First-principles data

Within r²SCAN, Nb5Cu (Cmmm) is found to have a lattice constant a of 4.524 Å, a lattice constant b of 13.37 Å, a lattice constant c of 3.372 Å, a density of 8.602 g/cm³, a mean distance to the nearest neighbour of 2.761 Å and a mean distance from Cu to its 14 nearest neighbours of 2.976 Å.
Within r²SCAN, Bi₂MgSn (#122) (at 6 gigapascals) is found to have a lattice constant a of 6.429 Å, a lattice constant c of 12.78 Å, a density of 7.055 g/cm³, a mean distance to the nearest neighbour of 2.759 Å, a shortest distance from Mg to its first shell of neighbours of 2.739 Å and a longest distance from Mg to its first shell of neighbours of 2.739 Å.
Ti2AlC MAX phase (P63/mmc) was studied in HSE06, where its lattice constant a equals 3.044 Å and its lattice constant c equals 13.669 Å. Experimentally, Ti2AlC (P63/mmc) has a = 3.058, c = 13.649 Å (polycrystal).
MnNi$_{4}$ (I4/m, no. 87) was studied in PBEsol, where its lattice constant a equals 5.532 Å, its lattice constant c equals 3.518 Å, its density equals 8.935 g/cm³, its mean distance to the nearest neighbour equals 2.444 Å and its mean distance from Ni to its 12 nearest neighbours equals 2.477 Å.
Within r²SCAN, Cr replacing Rh (CrRh) in L12 TaRh$_{3}$ (1/24 substitution) is found to have a lattice constant a of 3.866 Å, a mean distance from the doped site to its 12 nearest neighbours of 2.734 Å and a change in volume per atom of 0.170 %.
Within r²SCAN, Te replacing P (TeP) in NiAs-type aluminum phosphide (1/18 substitution) is found to have a lattice constant a of 3.614 Å, a lattice constant c of 5.783 Å, a mean distance from the doped site to its 6 nearest neighbours of 2.754 Å and a change in volume per atom of 2.639 %.
Zr replacing Ta (ZrTa) (site 2 of 3) in Ta$_{3}$Nb$_{3}$W$_{2}$C$_{4}$ (P3m1, no. 156) (1/12 substitution) was studied in r²SCAN, where its lattice constant a equals 3.110 Å, its lattice constant c equals 19.52 Å, its mean distance from the doped site to its 3 nearest neighbours equals 2.256 Å and its change in volume per atom equals 0.610 %.
Within r²SCAN, GaAlB$_{2}$P$_{4}$ (P3m1, no. 156) is found to have a lattice constant a of 3.511 Å, a lattice constant c of 11.89 Å, a density of 3.170 g/cm³ and a mean distance to the nearest neighbour of 2.103 Å.
Within PBE0, Sb2O5 (C2/c) is found to have a lattice constant a of 12.673 Å, a lattice constant b of 4.798 Å, a lattice constant c of 5.439 Å and a cell angle β of 103.70 degrees. In the lab, it shows a = 12.65, b = 4.78, c = 5.42 Å (powder, X-ray diffraction, on the paper's own axes).
Within revPBE, CsLu7S11 (Cmce) is found to have a lattice constant a of 15.567 Å, a lattice constant b of 13.540 Å and a lattice constant c of 19.064 Å. When it is measured, a = 15.228, b = 13.357, c = 18.777 Å (293 K, diffraction, on the paper's own axes).
Within r²SCAN, wurtzite cadmium sulfide (+3% isotropic strain within the (0001) plane) is found to have a lattice constant a of 4.293 Å, a lattice constant c of 6.573 Å, a density of 4.574 g/cm³, a mean distance to the nearest neighbour of 2.570 Å, a shortest distance from Cd to its first shell of neighbours of 2.570 Å and a longest distance from Cd to its first shell of neighbours of 2.580 Å. In the lab, unstrained CdS (P63mc) shows a density of 4.8 g/cm³ (Ag-activated scintillator). In the lab, unstrained CdS (hexagonal, P63mc) shows a = 4.136, c = 6.714 Å (300 K).
Within r²SCAN, Ta$_{4}$AlGe (I422, no. 97) is found to have a lattice constant a of 6.287 Å, a lattice constant c of 5.112 Å, a density of 13.53 g/cm³, a mean distance to the nearest neighbour of 2.645 Å and a mean distance from Ge to its 10 nearest neighbours of 2.663 Å.